First-principles data

DFT-r2SCAN run on B20 RuSi finished: computed band gap = 0.28 eV [expt.: band gap = 0.31 eV (activated resistivity)]
DFT-r2SCAN run on Pt2RhCr [#152] finished: energy of formation = -0.28 eV per atom
r²SCAN+rVV10 run on ThPaSbTe [F-43m] finished: largest atomic moment = 1.41 μB, magnetisation = 0.00 T, size of the spin polarisation at Fermi level = 0.0 %, lead of parallel spins over the best other order = -190.9 meV per magnetic atom
DFT-r2SCAN run on LaFeZn4 [P63/mmc] finished: density = 7.20 g/cm³, energy above competing phases = 111 meV/atom, cohesive energy = 2.61 eV/atom, states at Fermi level = 0.53 per eV per atom
r²SCAN+rVV10 run on Br3Cl2F3 [#1] finished: density = 3.34 g/cm³, energy above competing phases = 38 meV/atom, cohesive energy = 1.72 eV/atom
DFT-PBE run on Re3K2As3 [#187] finished: density = 7.27 g/cm³, cohesive energy = 4.52 eV/atom, states at Fermi level = 0.68 per eV per atom
DFT-r2SCAN run on Ti2CuRu [#123] finished: bulk modulus = 180 GPa
DFT-r2SCAN run on Tc2Tm2O7 [#227] finished: density = 8.27 g/cm³, energy above competing phases = -38 meV/atom
r²SCAN+D4 run on BiLiS2 [#166] finished: density = 5.49 g/cm³, energy above competing phases = -6 meV/atom
LAK run on P2Se3 [#14], constrained to the As2Se3 lattice finished: computed smallest direct gap = 1.802 eV
DFT-r2SCAN run on Cd6Li4Se5S3 [#115] finished: density = 4.58 g/cm³, energy above competing phases = 25 meV/atom, cohesive energy = 2.89 eV/atom
DFT-PBE run on Pt3S3Te2Se, atomically thin sheet (remark: doubtful) finished: electron affinity = 3.88 eV